r2SCAN predicts that HfSiO4 in I41/amd (+2% biaxial strain in the (100) plane) has a lowest zone-centre optic mode frequency (negative when imaginary) of 137.9 cm⁻¹, an average lattice thermal conductivity at room temperature of 13.91 W/m·K, a lattice thermal conductivity perpendicular to the c axis at room temperature of 13.76 W/m·K, a c-axis lattice thermal conductivity at room temperature of 14.21 W/m·K and an average lattice thermal conductivity of the isotopically pure crystal at room temperature of 13.99 W/m·K. As measured, unstrained HfSiO4 (I41/amd) has a thermal conductivity of 13.3 W/(m K) (polycrystal, 97.6% dense, 303 K, laser flash and hot disk) and a thermal conductivity of 11 W/(m K) (polycrystal, 295 K).
vdW-DF2 predicts that CdHg$_{2}$Te$_{5}$Zn$_{2}$ in R3m, No. 160 has a formation enthalpy of -0.3 eV atom⁻¹.
r2SCAN predicts that Nb$_{3}$V$_{4}$W$_{2}$ in P-3m1, No. 164 has a density of electronic states at ε$_{F}$ of 1.19 per eV per atom.
r2SCAN gives the (100) surface of Ca2B2O5 in P212121 (ending in CaO (out of Ca2BO4) over CaBO3 (out of Ca2BO4) and B, from the bulk band edges) an E$_{vac}$ − E$_{CBM}$ of 0.1 eV.
HSE06 predicts that Ba$_{2}$GaS$_{5}$Te in Cmc2$_{1}$, No. 36 has a calculated energy band gap of 0.0 eV.
r2SCAN+rVV10 gives a film of cubic SrF$_{2}$(110) on monoclinic Ga$_{2}$O$_{3}$(100) an ideal work of separation (W$_{sep}$) of 0.727 J m⁻², a shortest nearest-neighbour distance across the interface of 1.95 Å and an interface dipole of -1.56 eV.
r2SCAN shifted to the HSE06 gap gives Cs2Sr2(CO3)3 in I213 an optical absorption edge at 10 μm⁻¹ (direct transitions only) of 7.81 eV, a direct-transition absorption coefficient α(589 nm) of 0.00 per μm and a limiting efficiency of a 0.5-micrometre-thick solar cell based on the direct absorption spectrum of 0.0 %.
r2SCAN gives Al$_{4}$Ge$_{2}$PtSc in R-3m, No. 166 an unsigned quadrupole coupling constant (QCC) of Ge of 4.51 MHz and a maximum germanium nuclear quadrupole resonance (NQR) frequency of 0.751 MHz.